Calculated properties

In the lab, Bi (R-3m) shows a volume of 35.38 Å³/atom (diffraction). PET-OMAD-S (machine-learned potential) predicts that bismuth (space group P63/mmc, no. 194) has a cell volume per atom of 30 Å³/atom.
GGA-PBEsol predicts that HfZr2O3 (space group P-62c, no. 190) has a cell volume per atom of 12 Å³/atom.
r2SCAN+rVV10 predicts that YAlS3 (space group C2/c, no. 15) has a cell volume per atom of 22 Å³/atom.
In the lab, SiS2 (Ibam) shows a volume of 24.65 Å³/atom (diffraction). HSE gives orthorhombic silicon disulfide a cell volume per atom of 32 Å³/atom.
r²SCAN gives Cs2TmZn3F12 (space group R-3m, no. 166) a cell volume per atom of 16 Å³/atom.
r²SCAN gives Sc3ON2 (space group Immm) a cell volume per atom of 11 Å³/atom.
vdW-DF2 gives PbZn3O4 (space group P-4m2, no. 115) a cell volume per atom of 15 Å³/atom.
GGA-PBEsol gives HfTi3O8 (space group Cm) (+1% biaxial strain in the (100) plane) a cell volume per atom of 12 Å³/atom.
HSE gives TiTaW4 (space group Cmmm, no. 65) a cell volume per atom of 16 Å³/atom.
r²SCAN gives Ni5Ir (space group C2/m, no. 12) a cell volume per atom of 11 Å³/atom.
HSE predicts that LaZnAs (space group P63/mmc) has a cell volume per atom of 23 Å³/atom.
r²SCAN gives RhPt2Cu (space group I4/mmm) a cell volume per atom of 14 Å³/atom.
Measurements on unstrained V3Si (Pm-3n) find a volume of 13.30 Å³/atom (diffraction). r²SCAN predicts that A15 trivanadium silicide (-1% uniaxial strain along [110]) has a cell volume per atom of 13 Å³/atom.
r²SCAN gives Cs4RbCuSb2 (space group R-3m, no. 166) (+2% uniaxial strain along [1-100]) a cell volume per atom of 44 Å³/atom.
LDA+SOC predicts that SnTe3 (space group P4/nmm, no. 129) has a cell volume per atom of 31 Å³/atom.
r²SCAN gives MgNb2O5 (space group Cmcm, no. 63) a cell volume per atom of 13 Å³/atom.